Simulation summary

According to r2SCAN+rVV10, tetragonal Pd4Se(001) on a cubic NaCl(100) substrate (remark: this method failed a lab check: work of separation) has a work of separation of 0.648 J/m2.
According to HSE06+D3, 1T-HfSe2 [P-3m1] (+3% uniaxial strain along [0001]) has a calculated band-gap energy of 1.14 eV. Experiment gives unstrained HfSe2 (P-3m1) a band gap of 1.1 eV.
At the r2SCAN level, MoAs [P-6m2, no. 187] (on the lattice of MoP) shows a D(E) averaged from about 0.2 eV below to about 0.2 eV above EF of 0.369 states/eV per atom and a ⟨vF⟩ of 6.353 10⁵ m/s.
At the HSE06 level, Cl migration by the interstitial mechanism in LaAlO3 [R-3c] (rhombohedral, charge -1) (remark: The lowest form's or the saddle's largest moves, in the smaller cell and then in HSE06, add up to over 0.8 Å, so HSE06's value is less sure) shows a migration barrier for 3D diffusion of 0.99 eV.
According to HSE06, Ba2CdF6 [I4/mmm, no. 139] (on the lattice of Ba2CoF6) has a calculated band-gap energy of 5.93 eV.
At the r2SCAN level, MgO [P63/mmc] shows an electron eff. mass (ab plane) of 0.39 m0 and an electron mass parallel to the c-axis of 0.63 m0.
At the HSE06 level, TiNi4Zn2Ge [P4/mmm, no. 123] (remark: without LO-TO splitting) shows a highest-frequency Γ mode without LO–TO splitting of 285 1/cm.
At the r2SCAN+rVV10 with HSE06 band edges level, an orthorhombic PtSi(100)/orthorhombic As2SO6(001) Schottky contact (remark: this method failed a lab check: a barrier's change between two metals on one substrate) shows an Ec − EF at the interface of 2.10 eV and an EF − Ev at the interface of 3.62 eV.
According to r2SCAN+rVV10 with HSE06 band edges, Sb on the Sn site (Sb_Sn) in Cu2CdSnTe4 [I-42m, no. 121] has a number of unpaired electrons (q = +1) of 0.00 and a number of unpaired electrons (q = 0) of 1.
According to r2SCAN, LaRhAl4Si2 [P4/mmm, no. 123] has a rigidity modulus of 57 GPa and a modulus of elasticity of 144 GPa.
According to r2SCAN with spin–orbit coupling, CsTl2AsO4 [Imm2, no. 44] has a spin-splitting energy ΔE (VB) of 14 meV, a conduction-band spin splitting Δc of 11 meV and a spin-splitting parameter α of the conduction band of 0.36 eV Å.
At the r2SCAN level, Rh2B [Pnma, no. 62] shows a closest Rh–B contact distance of 2.08 Å.
At the HSE06 level, MnWO4 [P21/c] shows a largest absolute integrated magnetization in any Mn atomic sphere of 4.17 μB. In the lab, MnWO4 (P2/c) shows an ordered moment of 4.6 μB (for Mn, at a low temperature, by neutron powder diffraction, on a polycrystal).
At the r2SCAN level, CsRb2Pb2F7 [C2/m] shows an a-axis hole effective mass of 0.59 m0, a hole effective mass along b of 0.61 m0 and an effective mass of holes along c* of 11 m0.
At the r2SCAN with spin–orbit coupling level, Cd2SnGeAs4 [I-4, no. 82] (remark: The undoped crystal's own electrons and holes change the coefficient by 10 μV/K or more up to 10¹⁸ per cm³ at 300 K, up to 10¹⁹ at 600 K and up to 10²⁰ at 900 K, and the second set's often at heavier doping and lower temperature too. Those values, of which some even have their sign reversed, hang on the gap, and on giving electrons and holes the same relaxation time. r2SCAN usually makes a gap too narrow. HSE06 gives these bands a gap of 0.39 eV) shows a Sa (undoped, 300 K) of -90 uV/K, a Sa (undoped, 600 K) of -72 uV/K, a Sa (undoped, 900 K) of -66 uV/K, an intrinsic c-axis thermopower at 300 K of -83 uV/K, an intrinsic c-axis thermopower at 600 K of -70 uV/K and an intrinsic c-axis thermopower at 900 K of -61 uV/K.
At the PET-MAD-S 1.6 (machine-learned potential) level, NaAuTe [P63/mmc] shows a bulk modulus of 35 GPa.
At the r2SCAN+rVV10 level, monolayer WS2 on graphite shows an ideal work of separation (unrelaxed) of 0.342 J/m2, an interface distance d of 3.39 Å, a contact work function of 4.32 eV and a change in E_vac after adding the 2D layer of 0.230 eV.
At the r2SCAN level, Pt2CdZn [P4/mmm, no. 123] (remark: without LO-TO splitting) shows a highest-frequency Γ mode without LO–TO splitting of 209 1/cm.
According to r2SCAN with HSE06 band edges, a missing Er atom (v_Er) in ErMoO4F [P21/c, no. 14] (remark: 4f levels left out) has an ε(2+/+) − Ev of 0.65 eV, an Ec − ε(2+/+) of 4.58 eV, an ε(+/-) − Ev of 1.74 eV, an Ec − ε(+/-) of 3.50 eV, an ε(2-/3-) − Ev of 2.33 eV and an Ec − ε(2-/3-) of 2.91 eV.
At the r2SCAN level, Ta3V3C [Fd-3m] shows a cell volume per atom of 14.2 Å³/atom.
According to r2SCAN, Zr3Zn2Ga [Cmmm, no. 65] has a 450 nm reflectance of 50 %, a 550 nm reflectance of 49 %, a 633 nm reflectance of 50 % and a 650 nm reflectance of 50 %.
At the r2SCAN+rVV10 level, Sr5TaSbN4 [P4/nmm, no. 129] shows a formation enthalpy of -1.00 eV atom⁻¹.
According to r2SCAN+rVV10, a bilayer with SnO on top of WS2 has an interlayer binding energy of 13.4 meV Å⁻², an interlayer separation of 3.77 Å and an interface dipole barrier of -0.0904 eV.
At the r2SCAN level, ScHfRh2 [Fm-3m, no. 225] shows a Sc 3d orbital occupancy per atom of 1.8, an occupied Sc 3d band center relative to the Fermi level of -3.01 eV, a Hf 5d orbital occupancy per atom of 2.8, an occupied Hf 5d band center relative to the Fermi level of -3.25 eV, a Rh 4d orbital occupancy per atom of 8.4 and an occupied Rh 4d band center relative to the Fermi level of -3.30 eV.